Computed values

formula, symmetry, system, measured, method, remark, result
Ca6 P1 S1 Sb2, P21/c, -, -, r2SCAN+rVV10, -, E_above_hull 110 meV atom⁻¹; cohesive energy per atom 3.94 eV/atom; density of states at the Fermi energy 0.21 per eV per atom; γ_band 5.1 mJ/(mol K²); density 3.08 g/cm^3; ΔEf with SOC -1.390 eV/atom
Ga3 Pt1 Sr2, Fmmm, -, -, r2SCAN, -, E_above_hull 58 meV atom⁻¹; cohesive energy per atom 3.67 eV/atom; density of states at the Fermi energy 0.55 per eV per atom; γ_band 7.74 mJ/(mol K²); density 6.40 g/cm^3; ΔEf with SOC -0.691 eV/atom
Fe3B (triiron boride), I-42m, -, -, PBEsol+DMFT, -, γ 43.16 mJ/(mol K²)
Al1 C2 Nb2, Immm, -, -, PBEsol+DMFT, -, γ 5.645 mJ/(mol K²)
Bi1 Ca2 Cr1 O6, P21/m, -, -, r2SCAN+U, -, "constant-volume heat capacity (Cv, 50 K) 27 J/(mol K); constant-volume heat capacity (Cv, 100 K) 82 J/(mol K); constant-volume heat capacity (Cv, 200 K) 162 J/(mol K); constant-volume heat capacity (Cv, 298 K) 200 J/(mol K); constant-volume heat capacity (Cv, 600 K) 235 J/(mol K); constant-volume heat capacity (Cv, 1000 K) 244 J/(mol K)"
Al1 Ga1 Ni4 Zr2, P-3m1, -, -, r2SCAN, -, E_above_hull 0.0 meV atom⁻¹; cohesive energy per atom 5.18 eV/atom; density of states at the Fermi energy 0.68 per eV per atom; γ_band 12.80 mJ/(mol K²); density 7.40 g/cm^3
Ca4 Ge1 P4, P42/nmc, -, -, r2SCAN, -, "constant-volume heat capacity (Cv, 50 K) 45.9 J/(mol K); constant-volume heat capacity (Cv, 100 K) 123.3 J/(mol K); constant-volume heat capacity (Cv, 200 K) 187.2 J/(mol K); constant-volume heat capacity (Cv, 298 K) 206.1 J/(mol K); constant-volume heat capacity (Cv, 600 K) 219.6 J/(mol K); constant-volume heat capacity (Cv, 1000 K) 222.3 J/(mol K)"
MgPt2Au8, C2/m, -, -, r2SCAN, -, E_above_hull 68 meV atom⁻¹; cohesive energy per atom 3.82 eV/atom; density of states at the Fermi energy 0.34 per eV per atom; γ_band 8.9 mJ/(mol K²); density 17.74 g/cm^3; ΔEf with SOC -0.145 eV/atom
Pt5Ni, Cmmm, "(010) surface, 17.4 Å film", -, PBEsol+DMFT, -, γ 32.982 mJ/(mol K²)
B2 Os1 Tb1, Pnma, -, -, r2SCAN, 4f levels left out, E_above_hull 0.0 meV atom⁻¹; density of states at the Fermi energy 0.38 per eV per atom; γ_band 3.56 mJ/(mol K²); density 12.32 g/cm^3; ΔEf with SOC -0.625 eV/atom
Al4 Co3, I4/mmm, +0.75% isotropic strain within the (001) plane, -, PBEsol+DMFT, -, γ 46.151 mJ/(mol K²)
CoSi (cobalt monosilicide), P21/c, -, "CoSi (P213): Sommerfeld coefficient 1.3 mJ/(mol K²), density 6.582 g/cm³ (X-ray)", r2SCAN, -, E_above_hull 29 meV atom⁻¹; cohesive energy per atom 5.15 eV/atom; density of states at the Fermi energy 0.10 per eV per atom; γ_band 0.46 mJ/(mol K²); density 6.85 g/cm^3
B2 Be1 S4, I-4, -, -, "r2SCAN, quasi-harmonic to first order, at constant pressure, with the electrons' part, if any", -, heat capacity at constant pressure at 300 K (r2SCAN) 123.2 J/(mol K)
Hf1 Si1 W1, Pnma, -, -, r2SCAN, -, lowest q = 0 optical phonon frequency ν_opt (minus sign if imaginary) 99.80 cm⁻¹; average linear CTE at 300 K 5.811 ppm/K; heat-capacity-weighted average of the mode Grüneisen parameters at 300 K 1.618; heat capacity at constant pressure (300 K) 68.40 J/(mol K); S_298.15 86.94 J/(mol K)
CdI2-type iridium ditelluride, -, -, "IrTe2 (C2/m): Sommerfeld coefficient 1.8 mJ/(mol K²) (at low temperatures, from the heat capacity, on a polycrystal)", "Eliashberg theory (on r2SCAN's linear response, with PBEsol's spin-orbit correction)", -, "Sommerfeld constant from r2SCAN with any spin-orbit coupling correction included 8.21 mJ/(mol K²); superconducting transition temperature from anisotropic Eliashberg theory in r2SCAN, including any correction for spin-orbit coupling 4.3 K; electron-phonon interaction constant λ 0.81; r2SCAN-based isotropic Migdal–Eliashberg critical temperature corrected for spin-orbit interaction where applicable 4.2 K; superconducting gap variation across the Fermi surface (r2SCAN, SOC-corrected where applicable) 25 %; clean-limit λL (r2SCAN, SOC-corrected where applicable) 63 nm"
In15 Mg1 Sn4, P4/mmm, -, -, r2SCAN, -, cohesive energy per atom 2.50 eV/atom; density of states at the Fermi energy 0.45 per eV per atom; γ_band 21.0 mJ/(mol K²); density 7.04 g/cm^3; ΔEf with SOC 0.036 eV/atom
Co1 Mn3, Pm-3m, -, -, PBEsol+DMFT, -, γ 23.112 mJ/(mol K²)
O10 P2 Sn5, P-1, -, -, r2SCAN, -, "constant-volume heat capacity (Cv, 50 K) 88 J/(mol K); constant-volume heat capacity (Cv, 100 K) 168 J/(mol K); constant-volume heat capacity (Cv, 200 K) 260 J/(mol K); constant-volume heat capacity (Cv, 298 K) 313 J/(mol K); constant-volume heat capacity (Cv, 600 K) 382 J/(mol K); constant-volume heat capacity (Cv, 1000 K) 408 J/(mol K)"
HfZrGa, Fmmm, -, -, r2SCAN, -, "constant-volume heat capacity (Cv, 50 K) 25.8 J/(mol K); constant-volume heat capacity (Cv, 100 K) 53.1 J/(mol K); constant-volume heat capacity (Cv, 200 K) 68.1 J/(mol K); constant-volume heat capacity (Cv, 298 K) 71.7 J/(mol K); constant-volume heat capacity (Cv, 600 K) 74.1 J/(mol K); constant-volume heat capacity (Cv, 1000 K) 74.4 J/(mol K)"
Sc1 Ti2 Zn6, P6/mmm, "(10-10) face, 6.4 Å slab", -, PBEsol+DMFT, -, γ 33.237 mJ/(mol K²)
Ag1 Hf1 Ti1, P4/nmm, -, -, PBEsol+DMFT, -, γ 5.283 mJ/(mol K²)
Ca1 La2 Ni1 Pt8, R-3m, -, -, r2SCAN, -, E_above_hull 94 meV atom⁻¹; cohesive energy per atom 5.86 eV/atom; density of states at the Fermi energy 0.55 per eV per atom; γ_band 15.5 mJ/(mol K²); density 14.34 g/cm^3; ΔEf with SOC -0.827 eV/atom
C3 Nb4 S1, P63/mmc, -, -, r2SCAN, -, E_above_hull 36 meV atom⁻¹; cohesive energy per atom 7.22 eV/atom; density of states at the Fermi energy 0.34 per eV per atom; γ_band 6.40 mJ/(mol K²); density 7.35 g/cm^3
Ca2MnTaO6, P21/m, -, -, r2SCAN+U, -, S_vib(50 K) 9 J/(mol K); S_vib(100 K) 43 J/(mol K); S_vib(200 K) 125 J/(mol K); S_vib(298 K) 197 J/(mol K); S_vib(600 K) 349 J/(mol K); S_vib(1000 K) 471 J/(mol K)